Calculated properties

Al<sub>3</sub>NAs<sub>2</sub> [I-4m2] ((001) biaxial strain, ε = +4.5%) was studied in HSE06, where its theoretical minimum direct energy gap equals 1.621 eV.
The oxygen vacancy (VO) in inverse perovskite Sr<sub>3</sub>SnO (in the growth environment that most promotes this defect) was studied in r²SCAN+rVV10 with HSE06 band edges (remark: further charges may be stable), where its defect formation energy with E<sub>F</sub> halfway between the VBM and CBM equals 0.66 eV.
Within revTPSS, YPt<sub>3</sub>Si [P4mm] is found to have a ΔE<sub>f</sub> of -1.05 eV atom⁻¹.
Pd<sub>2</sub>CuAu<sub>2</sub> [C2/m] was studied in r2SCAN, where its average volume per atom equals 15.3 A^3/atom.
Within LDA, ZrMo<sub>2</sub>O<sub>8</sub> [P-3m1] (4.5 GPa) is found to have a conduction-band effective mass of 0.84 m_0.
Within r2SCAN, Zr4CuAl [P4/mcc] is found to have an EFG tensor eigenvalue V<sub>zz</sub> for Zr of -6.25 ×10²¹ V/m², an EFG asymmetry (Zr) of 0.32, a Zr NQCC (absolute value) of 26.6 MHz, a highest zero-field quadrupole resonance frequency of the Zr nuclei of 7.83 MHz, an EFG tensor eigenvalue V<sub>zz</sub> for Cu of 1.56 ×10²¹ V/m² and an EFG asymmetry (Cu) of 0.00.
Experiment gives TlI (Cmcm) a band gap of 2.87 eV (single crystal, 2 K, polarised reflectance). CsCl-type TlI [Pm-3m] was studied in PBE0, where its theoretical band-gap energy equals 3.04 eV.
C<sub>20</sub>H<sub>16</sub>N<sub>14</sub>Ni [P-1] was studied in r²SCAN+rVV10, where its Ni 3d orbital occupancy per atom equals 8.3, its nickel 3d band centre (filled states only, valence band top at zero) equals -1.79 eV, its C 2p orbital occupancy per atom equals 2.4, its carbon 2p band centre (filled states only, valence band top at zero) equals -5.41 eV, its N 2p orbital occupancy per atom equals 3.3 and its nitrogen 2p band centre (filled states only, valence band top at zero) equals -4.13 eV.
Within r²SCAN+U+rVV10, TlCo<sub>2</sub>SnCl<sub>8</sub> [R-3] is found to have an EFG tensor eigenvalue V<sub>zz</sub> for Tl of 3.65 ×10²¹ V/m², an EFG asymmetry (Tl) of 0.00, an EFG tensor eigenvalue V<sub>zz</sub> for Co of 0.27 ×10²¹ V/m², an EFG asymmetry (Co) of 0.00, a Co NQCC (absolute value) of 2.70 MHz and a highest zero-field quadrupole resonance frequency of the Co nuclei of 0.579 MHz.
ScI3 [R-3] was studied in HSE06+D3, where its theoretical band-gap energy equals 3.21 eV.
Within r2SCAN, La<sub>4</sub>Ir<sub>2</sub>Zn [Cm] is found to have a C<sub>46</sub> of 3.2 GPa.
Within r2SCAN, Be [P6<sub>3</sub>/mmc] is found to have a resistivity–mean free path product along the worst axis of 25.4 ×10⁻¹⁶ Ω m².
SiTe [Cmc21] was studied in rev-vdW-DF2, where its average volume per atom equals 28.2 A^3/atom.
B19 TiAu was studied in MS2, where its theoretical band-gap energy equals 0.00 eV.
Within r2SCAN, Pb<sub>7</sub>Br<sub>2</sub>F<sub>12</sub> [P-6] is found to have a bulk modulus (K) of 48.5 GPa.
Within r2SCAN, ZrIrAl5 [P4/mmm] (remark: metallic, and in good metals electrons carry most of the heat) is found to have a bulk modulus divided by modulus of rigidity of 1.61, a longitudinal sound velocity v<sub>L</sub> of 6.31 km/s, a transverse sound velocity of 3.68 km/s, an average sound velocity of 4.08 km/s, a θ<sub>Debye</sub> of 473 K and a minimal lattice thermal conductivity (k<sub>min</sub>) of 1.2 W/m-K.
Zn<sub>6</sub>S<sub>3</sub>Se<sub>2</sub>Te [P3m1] ((0001) biaxial strain, ε = -0.75%) was studied in HSE06, where its wavenumber of the lowest-lying optical phonon at the Brillouin zone centre (negative if imaginary) equals 32.49 cm-1.
Within DD-r²SCANH with spin-orbit coupling, cubic spinel ZnGa<sub>2</sub>O<sub>4</sub> is found to have a DD-r²SCANH E<sub>g</sub>(min. direct) − E<sub>g</sub>(fundamental) of 0.19 eV.
Ba<sub>3</sub>MgIrO<sub>6</sub> [R-3c] was studied in r2SCAN, where its μ<sub>0M</sub> equals 0.069 T.
Within LDA, Ag2CuAl3 [P4/mmm] (on the lattice of Rh2CuAl3) is found to have a density of states within about 0.2 eV of the Fermi energy of 0.277 states/eV per atom.
Within MACE-MPA-0 (machine-learned potential), ZrCo<sub>2</sub>P<sub>2</sub> [P-3m1] (under uniaxial strain of +3% in the [11-20] direction) is found to have a wavenumber of the lowest-lying optical phonon at the Brillouin zone centre (negative if imaginary) of 138.2 cm-1.
Within r²SCAN+rVV10, YIn2SnSe4 [P2/m] is found to have a theoretical band-gap energy of 0.00 eV.
Within r2SCAN, Mg<sub>3</sub>Zn<sub>2</sub>STe<sub>4</sub> [Cm] (in the Cd<sub>3</sub>Zn<sub>2</sub>STe<sub>4</sub> lattice) is found to have a wavenumber of the lowest-lying optical phonon at the Brillouin zone centre (negative if imaginary) of 48.34 cm-1.
Fm-3m KF(100) on I41/amd In2S3(001) was studied in r²SCAN+rVV10 with HSE06 band edges, where its valence band offset of the film with respect to the substrate equals -4.39 eV and its conduction band offset of the film with respect to the substrate equals 2.07 eV.
Ca<sub>5</sub>Rh<sub>2</sub>Ag<sub>2</sub> [Cmce] was studied in r2SCAN, where its resistivity–mean free path product along the worst axis equals 34.3 ×10⁻¹⁶ Ω m².
Hf<sub>6</sub>NiGa<sub>2</sub> [P-62m] was studied in r2SCAN, where its d<sub>NN</sub>(Hf–Ni) equals 2.57 Å and its d<sub>NN</sub>(Hf–Ga) equals 2.89 Å.
FrAcF<sub>4</sub> [P4/mmm] was studied in r2SCAN, where its incompressibility equals 50 GPa.
Within r²SCAN+rVV10, Cd(NO<sub>3</sub>)(OH)·H<sub>2</sub>O [Pbca] is found to have a conduction-band effective mass of 4.80 m_0.
Within r²SCAN+rVV10, TlCrSnS<sub>4</sub> [Pm] is found to have a ΔE<sub>f</sub> of -0.73 eV atom⁻¹.
MgCoF4 [I41md] was studied in r²SCAN+U, where its modulus of rigidity equals 43.0 GPa, its E-modulus equals 114 GPa, its Poisson coefficient equals 0.33, its density ρ equals 3.91 g/cm^3, its bulk modulus (K) equals 109 GPa and its universal anisotropy index A^U equals 2.4.
Ti<sub>2</sub>(SO<sub>4</sub>)<sub>3</sub> [P-1] was studied in r²SCAN+U and HSE06, where its high-frequency dielectric constant equals 2.72, its ε<sub>0</sub> − ε<sub>∞</sub> equals 4.66, its refraction index equals 1.65, its birefringence Δn equals 0.027, its reflectivity below the band gap equals 0.060 and its electronic polarizability equals 20.2 Å³ per formula unit.
WAlO<sub>4</sub> [Cmmm] ((001) biaxial strain, ε = -2%) was studied in r2SCAN, where its theoretical band-gap energy equals 0.00 eV.